c-In2O3, start: HSE06 by GW (G0W0@HSE06) → calculated VBM–CBM gap 3.38 eV [expt.: band gap 2.9 eV (cubic bixbyite)]
LaLuO3 (P6_3/mmc) by GGA-PBEsol (remark: without LO-TO splitting) → highest optical phonon frequency at Γ 586 cm⁻¹
CaMgPd2O6 (Amm2) by SevenNet-l3i5+D3(BJ) (machine-learned potential) → ΔE_f -1.37 eV atom⁻¹
Cs3As (P6_3cm), S_As center, site fraction 1/6 by DFT-LDA (remark: doubtful: it includes the strain energy of another functional's geometry) → substitution energy -1.59 eV